The electron affinity of the boron atom is 0.28 eV.

For iodine, the electron affinity is 3.06 eV.

For rubidium, the electron affinity is 0.49 eV.

What is the electron affinity of zinc? It is zero or negative, since the atom doesn't bind an extra electron.